| Crystal | Space group | System | Functional | Remark | Result | observed |
|---|---|---|---|---|---|---|
| intermetallic YZrGa | P4/nmm, No. 129 | - | r2SCAN | - | yttrium electric field gradient (V_zz) -2.32 ×10²¹ V/m²; Y quadrupolar asymmetry parameter η_Q 0.00; zirconium electric field gradient (V_zz) -6.78 ×10²¹ V/m²; Zr quadrupolar asymmetry parameter η_Q 0.00; Zr quadrupolar coupling constant C_Q (absolute value) 28.9 MHz; Zr NQR frequency ν_NQR (highest line) 8.66 MHz | - |
| intermetallic La2MgGa | P4/mmm, No. 123 | - | r2SCAN | - | intraband plasma frequency 3.08 eV; square root of the mean-square Fermi velocity 3.01 ×10⁵ m/s; product of electrical resistivity ρ and carrier mean free path λ 17.0 ×10⁻¹⁶ Ω m²; ħω_p,min 2.84 eV; maximum Drude plasma frequency 3.51 eV; resistivity–mean free path product along the best axis 14.0 ×10⁻¹⁶ Ω m² | - |
| intermetallic Y3NiAg | C2/m, No. 12 | - | r2SCAN | - | average Bader volume per Y atom 20.3 Å^3; average Bader volume per Ni atom 28.1 Å^3; average Bader volume per Ag atom 34.7 Å^3 | - |
| intermetallic CoPd2 | Pnma, No. 62 | - | r2SCAN + spin-orbit coupling | - | local orbital moment on Co for spin quantisation along the a axis 0.086 μ_B; orbital moment of Co for c-axis magnetisation 0.089 μ_B | - |
| SiAsTe3 | R-3, No. 148 | - | r2SCAN + spin-orbit coupling | - | hole-band spin splitting 0.00 meV; valence-band spin-splitting coefficient α 0.00 eV Å; conduction-band spin splitting 0.00 meV; conduction band spin splitting parameter α_c 0.00 eV Å | - |
| intermetallic Mg2NbPt9 | P4/mmm, No. 123 | - | r2SCAN | - | absorptive part of the interband relative permittivity at 3 eV 18; absorptive part of the interband relative permittivity at 5 eV 6.0 | - |
| CdIn2SnAs4 (cadmium indium tin arsenide) | I-42m, No. 121 | - | PBEsol | - | lowest zone-center optical phonon frequency (negative if imaginary) 44.51 cm^-1; average κ_L at 300 K 11.67 W/m·K; phonon thermal conductivity perpendicular to the c-axis at 300 K 11.66 W/m·K; κ_ph ∥ c at 300 K 11.69 W/m·K; mean phonon thermal conductivity κ_ph at 300 K, excluding phonon-isotope scattering 11.82 W/m·K | - |
| monolayer PtSe2 stacked on monolayer arsenene | - | - | r2SCAN+rVV10 | - | adhesion energy 13.58 meV/Å²; vdW gap width 3.532 Å; interfacial dipole step ΔV 0.139 eV | - |
| intermetallic Fe5Co2 | C2/m, No. 12 | - | r2SCAN | - | bulk modulus B_0 192 GPa | - |
| B2 InPd | - | (221) surface | PBEsol | - | surface energy γ 1.12 J m⁻² | - |
| BaSr4Au2O8 (barium strontium gold oxide) | I4/mmm, No. 139 | lithium substitutional on strontium (Li_Sr), at the chemical potential limit most favorable to the defect | r2SCAN with HSE06 band edges | further charges may be stable | defect formation energy at mid-gap 0.97 eV | - |
| Y2Pd12BiP (yttrium palladium bismuth phosphide) | I4/mmm, No. 139 | - | PBEsol | - | volume per atom 16.2 Å³ per atom | - |
| ordered Sr0.5Ca0.5NbO3 | P4/mmm, No. 123 | (1,1) superlattice | PBEsol | - | volume per atom 12.8 Å³ per atom | - |
| intermetallic Ta3FePt | Cmme, No. 67 | - | PBEsol+DMFT | - | largest screened d-shell local moment in the paramagnetic phase 1.676 μ_B; largest instantaneous d-shell magnetic moment 2.282 μ_B | - |
| orthorhombic MoB | - | +1.6% (001) biaxial strain | rev-vdW-DF2 | - | volume per atom 10.5 Å³ per atom | unstrained MoB (I41/amd): volume 10.23 Å³/atom (diffraction) |
| hexagonal Ge2Sb2Te5 | P-3m1 | electrons | r2SCAN + spin-orbit coupling | The undoped crystal's own electrons and holes change the coefficient by 10 μV/K or more up to 10¹⁸ per cm³ at 300 K, up to 10¹⁹ at 600 K and up to 10²⁰ at 900 K, and the second set's often at heavier doping and lower temperature too. Those values, of which some even have their sign reversed, hang on the gap, and on giving electrons and holes the same relaxation time. r2SCAN usually makes a gap too narrow. HSE06 gives these bands a gap of 0.25 eV | 300 K Seebeck coefficient when doped to 1e+19 carriers per cubic centimeter -144 μV/K; 300 K Seebeck coefficient when doped to 1e+20 carriers per cubic centimeter -71 μV/K; 300 K Seebeck coefficient when doped to 1e+21 carriers per cubic centimeter -60 μV/K | - |